BL PdTe2 by r2SCAN+rVV10 → interfacial normal stiffness 121.2 GPa/nm, interlayer shear stiffness 48.1 GPa/nm, vertical gap between the layers' outermost atomic centres 2.514 Å
rhombohedral Nb2Mo3 in R-3m, #166, at 6 GPa by DFT-HSE06 → min. optical phonon freq. at Γ (imag. as negative) 213.8 cm-1
Zr3Cu2AuAl3 in P-62m by DFT-r2SCAN → zirconium 4d density of states at the Fermi energy per eV per zirconium atom 0.58, copper 3d density of states at the Fermi energy per eV per copper atom 0.12, gold 5d density of states at the Fermi energy per eV per gold atom 0.040, aluminum 3p density of states at the Fermi energy per eV per aluminum atom 0.16
monoclinic uranyl metaborate (UB2O6) in C2/c, #15 by r2SCAN+rVV10 → E_above_hull 0.0 meV per atom, cohesive energy per atom 6.85 eV per atom, D_calc 5.27 g cm⁻³, DFT+SOC formation energy -2.895 eV per atom; vs experiment: density = 5.1 g/cm³ (calculated from X-ray cell, X-ray diffraction), formation enthalpy = -2543 kJ/mol (298.15 K, reaction calorimetry)
Eu2Au3Al4Si2 in Cmmm by DFT-r2SCAN → magnitude of m_s(Eu) with SOC 6.72 Bohr magnetons
Sc4MgRh2Ga in R-3m by DFT-r2SCAN → 3d-projected electron count per Sc site in the occupied bands 1.9, occupied Sc 3d band center relative to the Fermi level -1.97 eV, 4d-projected electron count per Rh site in the occupied bands 8.4, occupied Rh 4d band center relative to the Fermi level -2.65 eV, 4s-projected electron count per Ga site in the occupied bands 1.3, occupied Ga 4s band center relative to the Fermi level -6.66 eV
orthorhombic MnGaN2 in Pna21, #33 by r2SCAN with the gap of HSE06, with independent particles → Im(ñ) of the film at 193 nm 1.36, film refractive index at 193 nm 2.29
monoclinic La3Bi6SbAs2 in C2/m, #12, (010) plane strained biaxially by +0.5% by DFT-r2SCAN (remark: without LO-TO splitting) → top zone-centre optical mode 134 cm-1
MnTiO3 in R3c by r2SCAN+U → average on-site harmonic force constant for manganese 139 N/m, average on-site harmonic force constant for titanium 350 N/m, average on-site harmonic force constant for oxygen 190 N/m
tetragonal ScHfZr2N in P4/mmm, #123 by DFT-r2SCAN → ε_2^inter(0.5 eV) 79, ε_2^inter(0.75 eV) 43, ε_2^inter(1 eV) 29, ε_2^inter(1.25 eV) 22, ε_2^inter(1.5 eV) 18, ε_2^inter(2 eV) 14
trigonal Ta3Nb2CrC6 in P3m1, #156, nickel at the chromium position (NiCr), 1 out of 4 by DFT-r2SCAN (remark: doubtful) → net spin magnetization integrated over the cell 8.295 Bohr magnetons
tetragonal SrCoZn2Ga in P4/mmm, #123, (001) surface plane, terminated by a half-occupied layer of SrGa, with CoZn2 beneath by DFT-r2SCAN → γ_surf 1.21 J/m2
hexagonal Y3CuSiS7 in P63, #173, n-type conduction by HSE06+SOC → Seebeck coefficient S at T = 900 K and doping concentration 1e+18 cm⁻³ -639 μV/K, Seebeck coefficient S at T = 900 K and doping concentration 1e+19 cm⁻³ -441 μV/K, Seebeck coefficient S at T = 900 K and doping concentration 1e+20 cm⁻³ -244 μV/K, Seebeck coefficient S at T = 900 K and doping concentration 1e+21 cm⁻³ -59 μV/K
orthorhombic InBiO4 in Cmcm, #63 by DFT-HSE06 → min. optical phonon freq. at Γ (imag. as negative) 67.98 cm-1
orthorhombic CaAu2Al5 in Immm, #71 by DFT-r2SCAN → N(E_F) including spin-orbit coupling 0.29 per eV per atom
monoclinic K2Ga2As2O in C2/m, #12 by DFT-r2SCAN → theoretical E_g (direct) 1.48 eV
monoclinic Ta5Nb5W2 in C2/m, #12 by DFT-r2SCAN → small-sphere absorption in water over the 400–700 nm range 13 μm²/μm³, small-sphere absorption in water over the 700–1350 nm range 5.0 μm²/μm³
orthorhombic InAlPAs in Pmm2, #25 by DFT-r2SCAN → polycrystalline transverse sound velocity 3.024 km/s, elastic Debye temperature θ_D 346.7 K
orthorhombic CoMnO4 in Pmc21, #26, absolute temperature 300 K by r2SCAN+U+rVV10 → median v_g (heat carriers, lowest-κ direction) 1.8 km/s, median heat-carrier lifetime in the least thermally conductive direction 39 ps
orthorhombic TiMo2Ga9 in Fmmm, #69 by DFT-PBEsol → formation enthalpy -0.25 eV per atom
rhombohedral RuCoNi2 in R-3m, #166, (11-20) surface plane, 5.1-Å-thick slab by DFT-HSE06 → theoretical electronic band gap 0.00 eV
trigonal HfNbTiN3 in P312, #149 by DFT-HSE06 → min. optical phonon freq. at Γ (imag. as negative) 132.3 cm-1
Ag2(PF6)F2 in P-3m1 by DFT-r2SCAN → mean local plus induced spin moment per Ag atom 0.49 Bohr magnetons
hexagonal Zr3Co2Au3 in P-62m, #189 by DFT-r2SCAN → elastic constant C11 251 GPa, elastic constant C12 105 GPa, elastic constant C13 104 GPa, elastic constant C33 208 GPa, elastic constant C44 64.6 GPa